Computed values

Crystal & Space group & Case & Method & Result & lab value \\
\hline
Ag3Au4Sn & I4/mmm & - & DFT (r2SCAN) & resistivity times mean free path along worst axis 19.4 ×10⁻¹⁶ Ω m² & - \\
CrF$_{6}$Tl & R$\bar{3}$ & neutral $\mathrm{Xe_{i}}$ center, 32 atoms per supercell & PBEsol+DMFT & largest lasting moment of a d shell in the paramagnet 2.940 μB; largest instantaneous moment of a d shell 3.029 μB & - \\
BaFeSeO6 & P312 & - & mBEEF & formation energy -1.7 eV/atom & - \\
Ba$_{7}$Nb$_{2}$O$_{12}$ & P2/c & (100) facet & DFT (r2SCAN) & surface ionization energy 3.8 eV & - \\
AuInLi$_{2}$ & F$\bar{4}$3m & - & r2SCAN+rVV10 & theoretical band gap 0.0 eV & - \\
magnesium aluminate spinel & Fd$\bar{3}$m & - & AM05 & isotropic shear modulus 98.7 GPa; isotropic Young's modulus 252 GPa; isotropic Poisson's ratio 0.276; elastic constant C11 263 GPa; elastic constant C12 150 GPa; elastic constant C13 150 GPa & shear modulus 106 GPa (294 K, impulse excitation of vibration), Young's modulus 272 GPa (294 K, impulse excitation of vibration), Poisson's ratio 0.26 (spinel, polycrystal), C11 279 GPa (cubic, single crystal), C12 154 GPa (spinel, 298 K) \\
thallium arsenic selenide & R3m & - & PET-MAD-S 1.6 (machine-learned potential) & lowest optical phonon at the zone centre (negative if imaginary) 25.06 cm⁻¹ & - \\
BrGd2H2I3 & P3m1, No. 156 & - & r2SCAN+rVV10 & mean Bader charge (Gd) 1.84 e; mean Bader charge (H) -0.62 e; mean Bader charge (I) -0.59 e; mean Bader charge (Br) -0.67 e & - \\
BaTiV2O8 & C2/m & holes & HSE06+SOC & Seebeck coefficient at 300 K (doping 1e+18 per cm³) 666 μV/K; Seebeck coefficient at 300 K (doping 1e+19 per cm³) 467 μV/K; Seebeck coefficient at 300 K (doping 1e+20 per cm³) 271 μV/K; Seebeck coefficient at 300 K (doping 1e+21 per cm³) 91 μV/K & - \\
cubic perovskite cesium calcium fluoride & Pm$\bar{3}$m & absolute temperature 300 K & DFT (r2SCAN) & lattice thermal conductivity 2.9 W/(m K); isotopically pure lattice thermal conductivity 2.9 W/(m K); lattice thermal conductivity in 100 nm grains 2.6 W/(m K); lattice thermal diffusivity 1.4 mm²/s; isochoric heat capacity 2.06 MJ/(m³ K); heat capacity weighted anharmonic linewidth percent of frequency 4.7 & - \\
BS$_{4}$SrY & P2$_{1}$/m & - & DFT (r2SCAN) & energy above hull 35 meV/atom; cohesive energy 5.16 eV/atom; density 3.57 g/cm³ & - \\
Pt2HfO6 & P-31m & - & DFT (r2SCAN) & nearest neighbours (Pt–O) 2.01 Å; nearest neighbours (Hf–O) 2.10 Å & - \\